Calculated properties

Task: estimate the r²SCAN result for PbMg2GeN4 (Pmn2_1).
Answer: ΔHf -0.37 eV/atom

Task: estimate the r²SCAN and HSE06 result for CaCuCrS3 (P21/m).
Answer: static εr 14.7

Task: estimate the r²SCAN+SOC result for NbAsPCl13 (Cmc21).
Answer: r2SCAN+SOC band gap 2.61 eV

Task: estimate the r²SCAN result for Sc2Ru3Zn (R-3m).
Answer: CIE L* 82, a* (CIELAB colour) 2, colour coordinate b* 1 and CIELAB chroma C* 2

Q: What does r²SCAN give for ordered Cd0.5Hg0.5S (I-42d) (+0.5% (100) biaxial strain)?
A: The lowest optical phonon frequency at Γ (imaginary shown as negative) is 28.47 cm⁻¹.

Task: estimate the HSEsol result for MgCdZnS3 (P3m1) (-2.4% (0001) biaxial strain).
Answer: calculated Eg 2.67 eV

Task: estimate the r²SCAN+rVV10 result for Mn2Co3NiAu2N (Fmm2) (-2.25% (001) biaxial strain).
Answer: net spin moment 1.40 μ_B/atom

Q: What does r²SCAN give for FeAs (P63/mmc)?
A: The highest spin moment in any atom-centred sphere is 2.49 Bohr magnetons and the energy of the lowest competing magnetic order relative to the lowest altermagnetic order is -205 meV per magnetic atom.
When FeAs (MnP type, Pnma) is measured, the ordered moment is 0.5 μB (for Fe, double-helical spin order).

Task: estimate the r²SCAN result for Ta3O7F (Cmmm).
Answer: modulus of elasticity in shear 128 GPa and E-modulus 330 GPa

Q: What does r²SCAN give for CaCoIn6 (P4/mmm)?
A: The Ca 3d PDOS at EF (states/eV/Ca atom) is 0.30, the Co 3d PDOS at EF (states/eV/Co atom) is 1.01, the In 5s PDOS at EF (states/eV/In atom) is 0.047 and the In 5p PDOS at EF (states/eV/In atom) is 0.32.

Q: What does r²SCAN give for Nb2RuPd (P4/mmm)?
A: The interband contribution to ε2 at 0.5 eV is 87, the interband contribution to ε2 at 0.75 eV is 36, the interband contribution to ε2 at 1 eV is 26, the interband contribution to ε2 at 1.25 eV is 26, the interband contribution to ε2 at 1.5 eV is 27 and the interband contribution to ε2 at 2 eV is 34.

Q: What does r²SCAN+rVV10 give for Cs2LiHfSb2 (Ibam)?
A: The EFG tensor eigenvalue Vzz for Sb is 12.2 ×10²¹ V/m², the Sb-site field-gradient asymmetry parameter is 0.26, the magnitude of the Sb quadrupole coupling constant is 161 MHz and the highest NQR transition frequency for Sb is 47.6 MHz.

Q: What does GAM give for NiAs-type IrSn (at 3 GPa)?
A: The DOS near EF (about ±0.2 eV) is 0.390 states/eV per atom and the average Fermi velocity is 7.797 10⁵ m/s.

Task: estimate the r²SCAN+U result for BaLu2CoO5 (Pnma).
Answer: ΔE_hull 1 meV atom⁻¹ and ρ 8.72 g/cm^3

Task: estimate the r²SCAN result for Y2ZnIn3 (P6_3/mmc).
Answer: bare conduction-electron plasma energy Ep 3.57 eV, lowest bare plasma energy over all polarisations 3.45 eV, lowest volume plasmon energy Ep 12.53 eV, solar absorptance of an opaque sample 45 %, luminous transmittance of a 10 nm thick film 19 % and spectral width of the hyperbolic regime 0.00 eV

Task: estimate the PET-MAD-S 1.6 (machine-learned potential) result for Cu4Sn (I4/m) (-0.8% (001) biaxial strain).
Answer: lowest optical phonon frequency at Γ (imaginary shown as negative) 102.5 cm⁻¹

Q: What does r²SCAN give for LuNiAl (P-62m)?
A: The net spin moment is 0.00 μ_B/atom.

Task: estimate the r²SCAN+SOC result for VPd4Al (P4/mmm).
Answer: m_orb(V) for M ∥ c -0.007 Bohr magnetons

Task: estimate the r²SCAN result for the (211) surface of ThMg2 (Fd-3m).
Answer: surface formation energy 1.05 J m-2

Task: estimate the r²SCAN+SOC result for Fe2Al3Si (Fd-3m).
Answer: orbital moment of Fe for a-axis magnetisation 0.022 Bohr magnetons

Task: estimate the r²SCAN+rVV10 with HSE06 band edges result for the N_Te defect in BiInTeS2 (P2_1/m).
Answer: (+1/−1) thermodynamic transition level above the valence band edge 0.44 eV and (+1/−1) thermodynamic transition level below the conduction band edge 1.17 eV

Task: estimate the r²SCAN result for MnNi6Sn (P-6m2).
Answer: CIE L* 83, a* (CIELAB colour) 2, colour coordinate b* 6 and CIELAB chroma C* 7

Task: estimate the r²SCAN+rVV10 result for copper(I) tetraiodomercurate(II) (P-42m).
Answer: cell volume per atom 32.4 A^3/atom
In experiments on Cu2HgI4 (P-42m), the volume is 32.40 Å³/atom (diffraction).

Q: What does r²SCAN give for Ga3Ge (P6_3/mmc)?
A: The CIE L* is 97, the a* (CIELAB colour) is 0.00, the colour coordinate b* is 0.00 and the CIELAB chroma C* is 0.00.